1. Na₅Tb₄Si₄O₁₆F (I4̄, No. 82): DFT-r2SCAN (remark: 4f levels left out) energy above the convex hull 0.0 meV/atom, density 5.20 g/cm^3
2. YMg3Ni2 (C2/m): DFT-r2SCAN 400–700 nm absorption cross section per volume of a sphere in water in the small-particle limit 20 μm²/μm³, 700–1350 nm absorption cross section per volume of a sphere in water in the small-particle limit 5.2 μm²/μm³
3. RbAsO2 (Pbcm): DFT-r2SCAN As quadrupolar coupling constant CQ (absolute value) 240 MHz, frequency of the uppermost As NQR line 122 MHz
4. intermetallic Y₂Pt₂Al (C2/c, No. 15): DFT-r2SCAN bulk modulus K 115 GPa
5. calcium lanthanum telluride (Ca₆LaTe₈) (Fm3̄m, No. 225): r2SCAN+rVV10 DOS at the Fermi level (SOC included) 0.33 per eV per atom
6. scandium aluminum nitride (Sc₂AlN₃) (Immm, No. 71), P = 2 GPa: PET-MAD-S 1.6 (machine-learned potential) atomic volume 10 Å³/atom
7. zirconium titanium sulfide (ZrTi₂S) (Pnma, No. 62): DFT-r2SCAN bare intraband plasma frequency ħω_p 2.18 eV, lowest-energy plasmon 19.80 eV, solar absorptance of an opaque sample 43 %, daylight transmittance of a 10 nm film 19 %, hyperbolic bandwidth 0.00 eV, average interband ε₂ between 800 and 2500 nm 42
8. SrGa₂As₂O₇ (R32, No. 155): DFT-r2SCAN electric field gradient Vzz at Sr -3.25 ×10²¹ V/m², Sr-site field-gradient asymmetry parameter 0.00, Sr quadrupolar coupling constant CQ (absolute value) 24.0 MHz, frequency of the uppermost Sr NQR line 3.99 MHz, electric field gradient Vzz at Ga -3.94 ×10²¹ V/m², Ga-site field-gradient asymmetry parameter 0.00
9. rhombohedral CsPbF₃, negative charge carriers (e⁻): HSE06 + SOC maximum PF/τ at 300 K 3.3 ×10¹⁰ W/(m K² s), maximum PF/τ at 600 K 8.1 ×10¹⁰ W/(m K² s), maximum PF/τ at 900 K 14 ×10¹⁰ W/(m K² s)
10. YF3 (P63cm): DFT-r2SCAN Y 4d PDOS per atom integrated over occupied states 0.9, occupied Y 4d band center relative to the valence band maximum -2.60 eV, F 2p PDOS per atom integrated over occupied states 5.6, occupied F 2p band center relative to the valence band maximum -1.70 eV
11. (101̄0)-oriented C14 HfAl₂ surface, outermost layer a half-occupied layer of Al, subsurface 2 Al and Hf₂Al: DFT-r2SCAN displacement of surface aluminum atoms away from the middle of the slab -0.24 angstrom
12. tantalum niobium vanadium oxide (TaNbVO₆) (P3̄1c, No. 163): r2SCAN+U electron DOS effective mass 4.1 m_e, effective density of states in the conduction band at 300 K 2.1e+20 cm⁻³, separation between the lowest conduction band and the next one of the same spin 0.00 eV, hole effective mass mp* 9.1 m_e, valence-band density-of-states effective mass 9.8 m_e, hole effective density of states (Nv) at 300 K 7.7e+20 cm⁻³
13. Y3O3S (R-3): r2SCAN shifted to the HSE06 gap static refractive index n(0) 2.43, clamped-ion dielectric permittivity ε(∞) 5.89, n(589 nm) 3.08, long-wavelength birefringence 0.076, double refraction for 589 nm light 0.024, photon energy at which the direct absorption coefficient reaches 1 μm⁻¹ 1.83 eV
14. InAl₃P₂As₂ (R3m, No. 160), +1% isotropic strain within the (0001) plane: DFT-HSE06 atomic volume 23 Å³/atom
15. scheelite-type HfSiO4 (I41/a): r2SCAN+D3(BJ) frequency of the lowest Γ-point optical mode (negative values denote imaginary frequencies) 152.9 cm^-1, average ε∞ 4.021, directionally averaged long-wavelength refractive index 2.005, birefringence Δn (ne − no) -0.012; vs experimental value: HfSiO4 (phase not stated): electronic permittivity = 3.8
16. barium indium molybdenum oxide (Ba₂InMoO₆) (R3̄m, No. 166): r2SCAN+U electron DOS effective mass 6.3 m_e, effective density of states in the conduction band at 300 K 4e+20 cm⁻³, separation between the lowest conduction band and the next one of the same spin 0.00 eV, absolute energy difference between the majority- and minority-spin conduction band edges 0.52 eV, hole effective mass mp* 5.5 m_e, valence-band density-of-states effective mass 5.8 m_e
17. manganese indium silicide (Mn₃In₂Si) (Cmmm, No. 65): r2SCAN+rVV10 (remark: doubtful: the cells may differ in a second way, such as a distortion that only some of them made, so their differences needn't come from the stated change) largest atomic spin magnetic moment 3.234 μB
18. intermetallic CaRhCu₄ (F4̄3m, No. 216): DFT-r2SCAN DOS at EF 0.39 per eV per atom
19. Y2S2Se (Imm2): DFT-PBEsol total-energy difference E − E(ordered Immm) 27.63 meV/atom
20. (100)-oriented Te₂SO₇ surface (Pmn2₁, No. 31), outermost layer O, subsurface Te: r2SCAN+rVV10 unoccupied surface-state depth (Ec − Ess) 0.37 eV, directionally averaged tensile surface stress 0.2 N/m
21. rubidium barium zinc fluoride (Rb₃BaZn₂F₉) (P3̄m1, No. 164): DFT-r2SCAN distance between the nearest zinc and fluorine atoms 2.00 angstrom, distance between the nearest barium and fluorine atoms 2.53 angstrom, distance between the nearest rubidium and fluorine atoms 2.83 angstrom
22. (011)-oriented intermetallic Ba₂RhPdIn₆ surface (Immm, No. 71), outermost layer Ba, subsurface In: DFT-r2SCAN work function 3.2 eV
23. intermetallic Ta₈V (I4/mmm, No. 139): PET-OMat-S (machine-learned potential) bulk modulus K 186 GPa
24. lanthanum aluminum tantalum oxide (LaAlTa₂O₈) (Cmmm, No. 65): DFT-HSE06 calculated smallest valence-to-conduction band gap at the same k-point 4.301 eV
25. Cd3BeS4 (P-43m), interstitial H: DFT-HSE06 (+/-) level relative to the valence band maximum 2.21 eV, (+/-) level's depth below the conduction band minimum 0.55 eV
26. WSSe (Pnnm, No. 58): rev-vdW-DF2 calculated Eg 0.9 eV; vs experimental value: WSSe (P3m1): optical gap = 1.84 eV (film, 1 layer, photoluminescence band centre)
27. AgCu₂PS₄(010)/monoclinic HfO₂(111) heterojunction: r2SCAN+rVV10 with HSE06 band edges band offset VBM(AgCu₂PS₄) − VBM(HfO₂) 2.36 eV, band offset CBM(AgCu₂PS₄) − CBM(HfO₂) -0.82 eV
28. In(001)/RbCl(100) interface: r2SCAN+rVV10 shortest interfacial contact distance 4.08 angstrom, interface dipole Δ 0.504 eV
29. X1-Er₂SiO₅: DFT-r2SCAN single-crystal elastic constant C11 245 GPa, single-crystal elastic constant C12 126 GPa, single-crystal elastic constant C13 63.4 GPa, single-crystal elastic constant C22 276 GPa, single-crystal elastic constant C23 122 GPa, single-crystal elastic constant C33 244 GPa
30. lanthanum palladium platinum silicide (LaPdPt₂Si₂) (P3̄m1, No. 164): DFT-r2SCAN Pt 5d PDOS per atom integrated over occupied states 8.9, platinum 5d band centre (filled states only, Fermi level at zero) -4.43 eV, Si 3p PDOS per atom integrated over occupied states 2.8, silicon 3p band centre (filled states only, Fermi level at zero) -4.34 eV
31. lanthanum americium chloride (LaAmCl₆) (P6̄, No. 174): r2SCAN+rVV10 effective hole mass parallel to the ab plane 11 m_e, effective hole mass along the crystallographic c axis 3.1 m_e
32. calcium zinc nitride (Ca₂ZnN₂) (I4/mmm, No. 139): DFT-r2SCAN mean Ca on-site force constant 118 N/m, mean Zn on-site force constant 232 N/m, mean N on-site force constant 175 N/m